First-principles data

Compound, Symmetry, Case, Method, Mean density of states in a window of roughly ±0.2 eV centred on E_F [states/eV per atom], Average Fermi velocity [10⁵ m/s], Polycrystalline shear modulus in the Voigt-Reuss-Hill approximation [GPa], E_Hill [GPa], C11 [GPa], C12 [GPa], expt.
B1 ZrC, -, at 8 GPa, GGA-PBEsol, 0.150, 5.617, 183.1, 447.5, 567.9, 118.1, "ZrC (Fm-3m) at ambient pressure: shear modulus = 172 GPa (single crystal, 298 K, carbon-deficient, C/Zr 0.89-0.94), Young's modulus = 400 GPa (ceramic, typical value), C11 = 472 GPa (single crystal, 298 K, carbon-deficient, ZrC0.89 to ZrC0.94); ZrC (rock salt (B1), Fm-3m) at ambient pressure: C12 = 100 GPa"
alpha-Ti, "P63/mmc, #194", -, GGA-PBEsol, 1.057, 2.562, 44.94, 119.7, 179.1, 92.34, "shear modulus = 44 GPa, Young's modulus = 116 GPa (ultrasonic pulse-echo), C11 = 162.4 GPa (hcp, single crystal, 298 K), C12 = 92 GPa (hcp alpha, single crystal, ultrasonic)"